Calculations on germanium incorporated on the silicon sublattice (Ge_Si) in monoclinic Bi2Si2O7 (C2/m, No. 12) (1/6 substitution) with HSE06 yield a computed widest band gap in the vicinity of the Fermi level of 3.427 eV and a computed energy separation between the highest filled and lowest empty states of 3.427 eV.
Calculations on monoclinic strontium holmium silver telluride SrHoAgTe3 (P2_1/m, No. 11) with r2SCAN+rVV10 yield an electron mass parallel to the b-axis of 0.27 m₀, an electron effective mass along a direction 4° from [100] of 0.30 m₀ and an electron effective mass me* at 4° from the (001) normal of 3.5 m₀.
With r2SCAN+rVV10, we obtain for BaSc2Te4 (Pnma) an elastic tensor component C44 of 32.8 GPa, an elastic tensor component C55 of 23.2 GPa and an elastic tensor component C66 of 27.6 GPa.
With r2SCAN, we obtain for Mg2GeS4 (I-42m) a DOS effective mass md* of the conduction band of 0.82 m₀, an effective density of states for electrons at T = 300 K of 1.9e+19 cm⁻³, an energy offset of the second conduction band from the first of 1.15 eV, a hole effective mass mp* of 2.5 m₀, a mdh* of 6.1 m₀ and a hole effective density of states (Nv) at 300 K of 3.8e+20 cm⁻³.
With r2SCAN+rVV10, we obtain for AuTe2S (P-1) (at 300 K) (remark: metallic, and in good metals electrons carry most of the heat; the lattice part leaves out scattering by electrons, so may be too high) a lattice thermal conductivity of 0.96 W/(m·K), a lattice thermal conductivity without isotope scattering of 0.96 W/(m·K), a κ_lat (grain size 100 nm) of 0.83 W/(m·K), a phonon thermal diffusivity of 0.64 mm²/s, an isochoric heat capacity per unit volume of 1.50 MJ/(m³ K) and an anharmonic phonon linewidth as a percentage of phonon frequency (weighted by heat capacity) of 4.5.
With r2SCAN, we obtain for Ag2PtF8 (C2/m) a minimum Pt–F interatomic distance of 1.94 Å and a minimum Ag–F interatomic distance of 2.04 Å.
Calculations on orthorhombic neodymium tantalum oxide Nd3TaO7 (C222_1, No. 20) with r2SCAN yield a volume per atom of 14.7 A^3/atom. Experimentally, Nd3TaO7 (C2221) has a volume of 14.38 Å³/atom (298 K, diffraction).
With r2SCAN, we obtain for oxygen incorporated on the phosphorus sublattice next to oxygen incorporated on the phosphorus sublattice (O_P–O_P) in gallium phosphide GaP a minimum energy found with respect to the nearest pair for charge +2 and defect–defect distance 5.45 Å of 0.29 eV.
With r2SCAN, we obtain for trigonal Hf2Co3CuAl2 intermetallic (P3m1, No. 156) a per-atom electron population of the occupied Al(3p) states of 2.5 and an occupied Al 3p band centre relative to EF of -3.03 eV.
Calculations on triclinic C14H6BiClN2O4 (P-1, No. 2) with r2SCAN+rVV10 yield an elastic tensor component C11 of 17.5 GPa, an elastic tensor component C12 of 12.8 GPa, an elastic tensor component C13 of 17.1 GPa, an elastic tensor component C22 of 27.5 GPa, an elastic tensor component C23 of 14.5 GPa and an elastic tensor component C33 of 34.2 GPa.
With r2SCAN+U, we obtain for triclinic KMnCl3·2H2O (P-1, No. 2) a DOS effective mass md* of the conduction band of 0.26 m₀, an effective density of states for electrons at T = 300 K of 3.4e+18 cm⁻³, an energy separation to the next conduction band of the same spin of 1.61 eV, an energy distance to the bottom of the conduction band of opposite spin of 0.36 eV, a hole effective mass mp* of 9.8 m₀ and a mdh* of 8.0 m₀.
With r2SCAN, we obtain for Ca2Co2Ir3B4 (Fmmm) a plasma frequency of 3.26 eV, a vF,rms of 3.36 ×10⁵ m/s, a product of electrical resistivity ρ and carrier mean free path λ of 17.4 ×10⁻¹⁶ Ω m², a plasma frequency along the direction where it is lowest of 3.04 eV, a maximum plasma frequency of 3.58 eV and a resistivity × MFP along the best axis of 15.1 ×10⁻¹⁶ Ω m².